Computed values

Y2Rh2Zn15 (R-3m); r²SCAN; elastic constant (C11) 183 GPa; elastic constant (C12) 61.8 GPa; elastic constant (C13) 65.7 GPa; elastic constant (C33) 174 GPa; elastic constant (C44) 41.1 GPa; elastic constant (C14) -3.2 GPa
Mg1 Se2 Zn1 (Pmn21, orthorhombic), Mg-on-Zn antisite defect (Mg_Zn), in the growth regime where the defect forms most readily; r2SCAN+rVV10 with HSE06 band edges; formation energy with Fermi level in mid gap 0.04 eV
Ag1 Bi1 Mn1 O6 Te1 (110) (P21, monoclinic); r²SCAN (remark: may be polar); surface energy 0.55 J/m2
Ti4FeIr5 (P4/mmm); r²SCAN; nearest neighbours (Ti–Ir) 2.61 Å; nearest neighbours (Fe–Ir) 2.65 Å
chalcopyrite ZnGeAs2 (I-42d, tetragonal); GGA-PBEsol; volume 22.4 Å³/atom; vs observed: volume 22.40 Å³/atom (diffraction)
Ag2 Ga1 Sn1 Te4 (Fmm2, orthorhombic); r2SCAN+rVV10 (remark: metallic, and in good metals electrons carry most of the heat); bulk over shear modulus 3.68; longitudinal sound speed 3.06 km/s; transverse sound speed 1.37 km/s; mean sound speed 1.54 km/s; Debye temperature 144 K; minimum lattice thermal conductivity 0.32 W/(m K)
TiRu(110) (Pm-3m)/HfPdSn(110) (F-43m) interface; r2SCAN+rVV10; shortest distance across 2.66 Å; interface dipole 0.101 eV
ScMn2Ga4 (I4/mmm); HSE06; calculated band gap 0.00 eV
Pb2Bi2STe4 (R3m); MN15; calculated band gap 1.55 eV
Ga3 In1 N4 (P3m1, trigonal), N vacancy (V_N), Wyckoff position 1b (1/3, 2/3, 0.92), in equilibrium with the host's decomposition products; r2SCAN with HSE06 band edges (remark: further charges may be stable); formation energy with Fermi level at valence band top (charge +2) -0.35 eV; formation energy with Fermi level at valence band top (charge +1) -1.11 eV; formation energy with Fermi level at valence band top (charge 0) 0.73 eV
Al1 Cs1 H8 N4 (P4/n, tetragonal); r2SCAN+rVV10 and r2SCAN; electron Frohlich coupling 3.15; electron polaron binding 117 meV; electron polaron mass 0.79 m_e; hole Frohlich coupling 14.0; mean longitudinal polar phonon 36 meV
Rb3PmSm2S6 (C2/m); r2SCAN+rVV10 shifted to the HSE06 gap; refractive index at long wavelengths 2.16; electronic permittivity 4.66; refractive index at 589 nm 2.27; birefringence at long wavelengths 0.101; birefringence at 589 nm 0.128; Abbe number 14
Bi2 K4 Zn1 (R-3m, rhombohedral), temperature: 600, bands: hse06, carriers: holes, doping: 19; strained cells' stresses (r2SCAN+rVV10); longitudinal modulus, as AMSET was given it 20 GPa
Na3Sr2RuO6 (C2/m); r²SCAN; formation energy -2.03 eV/atom
Cu8 In1 (I4/mmm, tetragonal); HISS; volume 13.0 Å³/atom
Ag2BiSb (Pmma), 1 + 1 superlattice; GGA-PBEsol; formation energy 0.06 eV/atom
C2 Co1 Cs2 O6 (C2/m, monoclinic); r2SCAN+U+rVV10; electron mass (along a) 21 m_e
CuC5N2H5I (P-1, triclinic); r2SCAN + spin-orbit coupling; valence spin splitting 0.00 meV; valence spin splitting coefficient α 0.00 eV Å; conduction spin splitting 0.00 meV; conduction spin splitting coefficient α 0.00 eV Å
Bi1 U1 (R-3m, rhombohedral); r2SCAN+rVV10; resistivity times mean free path along worst axis 88.9 ×10⁻¹⁶ Ω m²; spin polarisation of current -10 %
Ag2 Al1 Ba1 S4 (I222, orthorhombic); r²SCAN; states at the Fermi level per eV per atom of its element (Ag 4d) 0.39; states at the Fermi level per eV per atom of its element (Ba 5d) 0.054; states at the Fermi level per eV per atom of its element (Al 3p) 0.039; states at the Fermi level per eV per atom of its element (S 3p) 0.56
Cu1 S4 Sn1 V1 (Imma, orthorhombic); HSE06; calculated least direct gap 0.74 eV
Ir5 Ru4 (I4/mmm, tetragonal); HSE06; volume 13.6 Å³/atom
Bi1 I6 In2 Rb1 (R3, rhombohedral); HSE06; calculated smallest direct gap 2.624 eV; shear modulus (Hill average) 1.88 GPa; Young's modulus (Hill average) 5.31 GPa; elastic constant C11 12.03 GPa; elastic constant C12 9.96 GPa; elastic constant C13 8.03 GPa
Ga1 In3 N4 (Cm, monoclinic), valence-band holes; HSE06 + spin-orbit coupling; Seebeck coefficient at 900 K (doping 1e+18 per cm³) 691 μV/K; Seebeck coefficient at 900 K (doping 1e+19 per cm³) 556 μV/K; Seebeck coefficient at 900 K (doping 1e+20 per cm³) 362 μV/K; Seebeck coefficient at 900 K (doping 1e+21 per cm³) 184 μV/K